With r2SCAN+rVV10, we obtain for KSi3As3 (Pmn21) a cell volume per atom of 25 A^3/atom.

Calculations on ordered In0.6Ga0.4P0.4Sb0.6 (R3m) (uniaxial strain ε = +1% along [0001]) with SevenNet-l3i5 (machine-learned potential) yield a cell volume per atom of 30 A^3/atom.

Calculations on Co1 O6 Y3 (Cmc2_1) with r2SCAN+U yield a cell volume per atom of 13 A^3/atom.

With r2SCAN+U, we obtain for NaAg2CeBr6 (R3) a cell volume per atom of 30 A^3/atom.

Calculations on Au1 Mo1 Zr2 (Fm-3m) with DFT-LDA yield a cell volume per atom of 18 A^3/atom.

With r²SCAN, we obtain for Al1 Ga2 In3 N6 (P3m1) a cell volume per atom of 13 A^3/atom.

Calculations on Cl6 Co1 Rh1 (R-3) with MACE-MPA-0 (machine-learned potential) yield a cell volume per atom of 20 A^3/atom.

With HISS, we obtain for O5 V2 (P-1) (6 GPa) a cell volume per atom of 12 A^3/atom. Experimentally, O5 V2 (Pmmn) at ambient pressure has a volume of 12.91 Å³/atom (diffraction).